First-principles data

Compound; Space group; System; Theory; Remark; Result; measured
AlBO3; R-3c; -; DFT (r2SCAN); -; "crystal density 4.04 g/cc; signed distance to the hull of all other phases (positive above) 1003 meV/atom; cohesive energy 5.62 eV per atom"; -
γ-CuI; -; -; GFN1-xTB (tight binding); -; average electron effective mass 0.16 m₀; electron mass = 0.3 m_e (from emission band temperature shift, exciton-electron collision emission)
Ag3RhCl6; #146; start: r²SCAN; GW (G₀W₀@r2SCAN); -; computed energy band gap 3.06 eV; -
InGaN2; R3m; +0.5% uniaxial strain along [0001]; GFN1-xTB (tight binding); -; mean atomic volume 15.0 Å^3/atom; -
CsCl-type CsI; Pm-3m; -1.2% biaxial strain in the (110) plane; DFT-PBE; -; static dielectric constant ε0 8.8; unstrained CsI (Pm-3m): static permittivity = 6.49
KMgSb; P4/nmm; -; DFT-PBEsol; -; "G_VRH 15.28 GPa; Young's modulus (Voigt–Reuss–Hill average) 37.91 GPa; elastic stiffness c11 56.13 GPa; elastic stiffness c12 7.71 GPa; elastic stiffness c13 14.14 GPa; elastic stiffness c33 37.00 GPa"; -
Na4H3I; Pm-3m; -; DFT-PBEsol; -; "aggregate shear-wave velocity VS 2.430 km s⁻¹; Debye temperature derived from elastic moduli 284.9 K"; -
SiGe; #156; P(Ge) defect (site 1 of 3), 1/12 substitution; GFN1-xTB (tight binding); -; "computed maximum bandgap in the neighbourhood of the Fermi energy 0.233 eV; computed E_LUMO − E_HOMO 0.000 eV"; Si0.5Ge0.5 (alloy, amorphous): optical gap = 1.45 eV (film, hydrogenated a-Si,Ge:H, about 50 at.% Ge, glow discharge, Tauc plot)
Th2Cu2Se; #166; -; DFT (r2SCAN); -; mean atomic volume 22.8 Å^3/atom; -
Lu2PtSn; #225; -; DFT-PBE; -; E_form -0.81 eV per atom; -
Ca2ThTe4; Cmmm; -; DFT (r2SCAN); -; "Fröhlich hole–LO-phonon coupling constant α 2.09; binding energy of the large hole polaron 48.5 meV; high-frequency relative permittivity used in polaron modelling 6.18; zero-frequency permittivity ε(0) used in polaron modelling 12.3; mean longitudinal optical phonon energy ħω_LO 23 meV"; -
LaAgSb2; #129; at 4 gigapascals; PET-OMAD-S (machine-learned potential); -; mean atomic volume 24.1 Å^3/atom; -
4H-SiC; -; (10-10)-oriented surface, H-capped slab of thickness 10.7 Å; PBE0@PBE; -; computed energy band gap 4.22 eV; bulk SiC (4H polytype, P63mc): band gap = 3.26 eV
TaNbC; #156; -; DFT (r2SCAN); -; lowest zone-center optical phonon frequency (negative if imaginary) 142.6 cm-1; -
GaBP2; #160; -; PBE+D3(BJ); -; "elastic stiffness c13 47.54 GPa; elastic stiffness c33 284.4 GPa; elastic stiffness c44 73.33 GPa; Voigt-Reuss-Hill Poisson ratio ν_VRH 0.201; Vickers hardness HV from an empirical formula 12.24 GPa; longitudinal sound speed in the polycrystalline material 7.563 km s⁻¹"; -
SnSiO4; #109; -; rigid-ion Morse (force field); -; mean atomic volume 10.2 Å^3/atom; -
MgZn2SeTe2; #119; -; DFT-PBEsol; -; mean atomic volume 27.7 Å^3/atom; -
hexagonal close-packed Zn; -; at 12 gigapascals; DFT-PBE; doubtful; mean magnitude of the group velocity on the Fermi surface 14.04 10⁵ m/s; -
ZrCl2; #2; -; r2SCAN+D4; -; crystal density 3.99 g/cc; -
TlInP2S6; #163; -; r2SCAN+rVV10; -; E_form -0.45 eV per atom; -
Sc2TcPt; #225; -; DFT-PBEsol; -; computed energy band gap 0.00 eV; -
KNa2AgBr4; I-4m2; -; r2SCAN+rVV10; -; signed distance to the hull of all other phases (positive above) 44 meV/atom; -
CsInBr2; Pmc21; -; r2SCAN+rVV10; -; E_form -1.37 eV per atom; -
Mn3ScO5H; #164; -; r2SCAN+rVV10; -; E_form -2.27 eV per atom; -